Within PET-OMAD-S (machine-learned potential), ThCr2Si2-type LaCo2Si2 (I4/mmm) (remark: without LO-TO splitting) is found to have a top zone-centre optical mode of 391 1/cm.
RbAgTa2O6 (R3) was studied in r2SCAN, where its calculated smallest direct gap equals 3.69 eV.
Within PBE, NaHP2O6 (P-1) is found to have a volumetric mass density of 1.99 g/cm³, an E_compound − E_competing phases of -3 meV/atom and an E_coh per atom of 4.89 eV atom⁻¹.
Within r²SCAN+rVV10 with independent particles and HSE06's gap, where absorption reaches 1 per μm, β-silver iodide (P63mc) is found to have a photon energy at α = 1 × 10⁴ cm⁻¹ of 2.57 eV.
Within VASP (PBEsol with hybrid band edges), CuBr:Li (10% CuI, [Li] = 10^17.9 cm⁻³, growth temperature 200 °C, anion share 0.75) is found to have a log10 of the hole concentration in cm⁻³ of 15.98, an acceptor binding energy of 0.229 eV, a common logarithm of the compensating charge per cubic centimetre of 18.67 and a supersaturation Δμ of -0.374 eV.
Within PBE, AlB2-type yttrium diboride (P6/mmm) (at a pressure of 6 GPa) is found to have a D(E) averaged from about 0.2 eV below to about 0.2 eV above EF of 0.321 states/eV per atom and a ⟨vF⟩ of 6.057 10⁵ m/s.
Ag3PS4 (Pmn21) was studied in HSE06, where its calculated smallest direct gap equals 2.21 eV, its volumetric mass density equals 4.56 g/cm³ and its E_compound − E_competing phases equals -39 meV/atom. Experimentally, it has an optical gap of 2.43 eV (at room temperature, by diffuse reflectance).
Within r2SCAN, K2W3Mo3S6 (P-6) is found to have a volumetric mass density of 6.10 g/cm³, an E_compound − E_competing phases of 23 meV/atom and an E_coh per atom of 5.14 eV atom⁻¹.
Ba2CuIrO6 (I4/mmm) was studied in r2SCAN, where its calculated Eg equals 0.47 eV.
titanium disulfide (TiS2) (P-3m1) was studied in LDA, where its volumetric mass density equals 3.59 g/cm³ and its D(EF) equals 0.21 per eV per atom. As measured, TiS2 (P-3m1) has a density of 3.22 g/cm³ (293 K).
LaCu2B2C (I4/mmm) was studied in r2SCAN, where its volumetric mass density equals 6.60 g/cm³, its E_compound − E_competing phases equals 118 meV/atom, its E_coh per atom equals 5.56 eV atom⁻¹ and its D(EF) equals 0.33 per eV per atom.
Within PBEsol, Tc2AlSi2 (I4/mmm) is found to have a volumetric mass density of 7.06 g/cm³ and a D(EF) of 0.83 per eV per atom.
Within r²SCAN+D3(BJ), cadmium telluride (CdTe) (+2.4% strain along [110], no Poisson relaxation) is found to have a strain energy per atom of 3.836 meV/atom and a uniaxial tensile stress (negative in compression) of 1.499 GPa.
Within r2SCAN, manganese ditelluride (MnTe2) (P-3m1) is found to have a total magnetic moment per atom of 1.04 μ_B/atom.
potassium dithiomolybdate (K2MoO2S2) (C2/c) was studied in r²SCAN+rVV10, where its volumetric mass density equals 2.86 g/cm³, its E_compound − E_competing phases equals -5 meV/atom and its E_coh per atom equals 4.53 eV atom⁻¹.
A (0001) thin film of carbon dioxide (CO2) (~8 Å thick, outermost O replaced by Se) was studied in PBEsol, where its calculated minimum direct energy gap equals 1.815 eV.
CeVB3 (P21/m) was studied in r2SCAN, where its total magnetic moment per atom equals 0.00 μ_B/atom.
Within r²SCAN+U, SrBiMnFeO6 (R3) is found to have a site magnetic moment (max.) of 3.92 μB and a magnetization of 0.80 T.
Within r2SCAN, CaZn(SCN)4 (I-4) is found to have a total magnetic moment per atom of 0.00 μ_B/atom.
Ge5Si (P3m1) (-2% biaxial strain in the (0001) plane) was studied in HSE06, where its calculated Eg equals 0.83 eV.
Within HSE06, K4BeAs2 (R-3m) is found to have a calculated Eg of 1.61 eV.
AlB2N2P (I-4m2) (-2.4% (001) biaxial strain) was studied in r2SCAN, where its reciprocal of the direction-averaged inverse hole effective mass equals 0.349 mₑ.
CrSCl (I41md) was studied in r²SCAN+rVV10, where its site magnetic moment (max.) equals 2.80 μB, its magnetization equals 0.59 T, its spin polarization ratio at the Fermi energy (absolute value) equals 100 % and its energy gain of the FM state over the most stable alternative spin configuration equals 26 meV per magnetic atom.
Within PBEsol, delta-MoN (P63mc) (-2% uniaxial strain along [0001]) (remark: doubtful: the average over energy may be far from the value at the Fermi level itself, and can even change the other way) is found to have a D(E) averaged from about 0.4 eV below to about 0.4 eV above EF of 0.383 states/eV per atom.
Li2GeTe3 (Imm2) was studied in HSE06 with spin-orbit coupling, where its overall single-axis fraction of the VBM spin texture (HSE06) equals 65 % and its valley splitting energy at the top of the valence band with the HSE06 hybrid functional equals 0.000 meV.
cubic titanium dioxide (Fm-3m) was studied in PBEsol, where its formation enthalpy equals -2.90 eV atom⁻¹. Experiment gives TiO2 (rutile, P42/mnm) a formation enthalpy of -225 kcal/mol (298 K).
KLi5S3 (C2/m) was studied in PBE, where its total magnetic moment per atom equals 0.00 μ_B/atom.
CsInTi2O6 (P-1) was studied in r²SCAN+rVV10, where its total magnetic moment per atom equals 0.00 μ_B/atom.
Within r2SCAN, Na6BiH2Br (P4/mmm) is found to have a high-frequency dielectric constant ε∞ (r2SCAN) of 5.27.
Na3CaW4O7N5 (P1) was studied in r2SCAN, where its volumetric mass density equals 7.23 g/cm³, its E_compound − E_competing phases equals 39 meV/atom and its E_coh per atom equals 5.74 eV atom⁻¹.
Within PBEsol, NaNbS2 (P63/mmc) (-1.5% axial strain in the [0001] direction) is found to have a calculated minimum direct energy gap of 1.444 eV.
CuAu-type NbIr was studied in LDA, where its D(E) averaged from about 0.2 eV below to about 0.2 eV above EF equals 0.785 states/eV per atom and its ⟨vF⟩ equals 6.393 10⁵ m/s.